First-principles data

With Boltzmann equation in PET-MAD, on a structure that the potential relaxed and DFT didn't, we obtain for tin(IV) oxide (C2/m) (temperature: 300) a share of the lattice thermal conductivity that is tunnelling between modes at 300 K by the Boltzmann equation in a learned potential of 1.43 %, a share of the heat-carrying phonons' scattering that is by four-phonon collisions at 300 K by the Boltzmann equation in a learned potential of 4.8 %, a free path beyond which half of the heat is carried at 300 K by the Boltzmann equation in a learned potential of 70.9 nm, a lattice thermal conductivity along a at 300 K by the Boltzmann equation in a learned potential of 15.47 W/(m K), a lattice thermal conductivity along b at 300 K by the Boltzmann equation in a learned potential of 42.95 W/(m K) and a lattice thermal conductivity along c at 300 K by the Boltzmann equation in a learned potential of 17.60 W/(m K). Experiment gives SnO2 (P42/mnm) a thermal conductivity of 98 W/(m K) (along c, 300 K). Experiment gives SnO2 (rutile, P42/mnm) a thermal conductivity of 55 W/(m K) (in the basal plane).
With Boltzmann equation in PET-MAD, on a structure that the potential relaxed and DFT didn't, we obtain for LuSI (Pmmn) (temperature: 300) a share of the lattice thermal conductivity that is tunnelling between modes at 300 K by the Boltzmann equation in a learned potential of 1.00 %, a share of the heat-carrying phonons' scattering that is by four-phonon collisions at 300 K by the Boltzmann equation in a learned potential of 20.0 %, a free path beyond which half of the heat is carried at 300 K by the Boltzmann equation in a learned potential of 18.1 nm, a lattice thermal conductivity along a at 300 K by the Boltzmann equation in a learned potential of 4.90 W/(m K), a lattice thermal conductivity along b at 300 K by the Boltzmann equation in a learned potential of 3.68 W/(m K) and a lattice thermal conductivity along c at 300 K by the Boltzmann equation in a learned potential of 0.25 W/(m K).
Calculations on thorium oxide telluride (P4/nmm) (temperature: 300) with Boltzmann equation in PET-MAD, on a structure that the potential relaxed and DFT didn't yield a share of the lattice thermal conductivity that is tunnelling between modes at 300 K by the Boltzmann equation in a learned potential of 1.65 %, a share of the heat-carrying phonons' scattering that is by four-phonon collisions at 300 K by the Boltzmann equation in a learned potential of 8.1 %, a free path beyond which half of the heat is carried at 300 K by the Boltzmann equation in a learned potential of 19.8 nm, a lattice thermal conductivity along a at 300 K by the Boltzmann equation in a learned potential of 8.51 W/(m K), a lattice thermal conductivity along b at 300 K by the Boltzmann equation in a learned potential of 8.51 W/(m K) and a lattice thermal conductivity along c at 300 K by the Boltzmann equation in a learned potential of 2.31 W/(m K).
Calculations on zinc monoxide (P63mc) (temperature: 300) with Boltzmann equation in PET-MAD, on a structure that the potential relaxed and DFT didn't yield a share of the lattice thermal conductivity that is tunnelling between modes at 300 K by the Boltzmann equation in a learned potential of 0.23 %, a share of the heat-carrying phonons' scattering that is by four-phonon collisions at 300 K by the Boltzmann equation in a learned potential of 14.7 %, a free path beyond which half of the heat is carried at 300 K by the Boltzmann equation in a learned potential of 130.0 nm, a lattice thermal conductivity along a at 300 K by the Boltzmann equation in a learned potential of 49.59 W/(m K), a lattice thermal conductivity along b at 300 K by the Boltzmann equation in a learned potential of 49.59 W/(m K) and a lattice thermal conductivity along c at 300 K by the Boltzmann equation in a learned potential of 63.23 W/(m K). Experimentally, ZnO (wurtzite, P63mc) has a thermal conductivity of 60 W/(m K) (in the basal plane) and a thermal conductivity of 69 W/(m K) (along c).
Calculations on Mg3Nb6O11 (P-3m1) (temperature: 300, grain: 50) with Boltzmann equation in PET-MAD, on a structure that the potential relaxed and DFT didn't yield a share of the lattice thermal conductivity that is tunnelling between modes at 300 K by the Boltzmann equation in a learned potential of 2.17 %, a share of the heat-carrying phonons' scattering that is by four-phonon collisions at 300 K by the Boltzmann equation in a learned potential of 3.0 %, a free path beyond which half of the heat is carried at 300 K by the Boltzmann equation in a learned potential of 74.9 nm, a lattice thermal conductivity along a at 300 K by the Boltzmann equation in a learned potential of 12.85 W/(m K), a lattice thermal conductivity along b at 300 K by the Boltzmann equation in a learned potential of 12.85 W/(m K) and a lattice thermal conductivity along c at 300 K by the Boltzmann equation in a learned potential of 11.30 W/(m K).
With Boltzmann equation in PET-MAD, on a structure that the potential relaxed and DFT didn't, we obtain for LiCaN (P21/c) (temperature: 300) a share of the lattice thermal conductivity that is tunnelling between modes at 300 K by the Boltzmann equation in a learned potential of 33.10 %, a share of the heat-carrying phonons' scattering that is by four-phonon collisions at 300 K by the Boltzmann equation in a learned potential of 10.1 %, a free path beyond which half of the heat is carried at 300 K by the Boltzmann equation in a learned potential of 9.5 nm, a lattice thermal conductivity along a at 300 K by the Boltzmann equation in a learned potential of 1.68 W/(m K), a lattice thermal conductivity along b at 300 K by the Boltzmann equation in a learned potential of 2.39 W/(m K) and a lattice thermal conductivity along c at 300 K by the Boltzmann equation in a learned potential of 2.06 W/(m K).
Calculations on nickel(II) aluminate (Imma) (temperature: 300) with Boltzmann equation in PET-OMat, on a structure that the potential relaxed and DFT didn't yield a share of the lattice thermal conductivity that is tunnelling between modes at 300 K by the Boltzmann equation in a learned potential of 1.51 %, a share of the heat-carrying phonons' scattering that is by four-phonon collisions at 300 K by the Boltzmann equation in a learned potential of 2.5 %, a free path beyond which half of the heat is carried at 300 K by the Boltzmann equation in a learned potential of 125.7 nm, a lattice thermal conductivity along a at 300 K by the Boltzmann equation in a learned potential of 32.59 W/(m K), a lattice thermal conductivity along b at 300 K by the Boltzmann equation in a learned potential of 31.66 W/(m K) and a lattice thermal conductivity along c at 300 K by the Boltzmann equation in a learned potential of 32.97 W/(m K).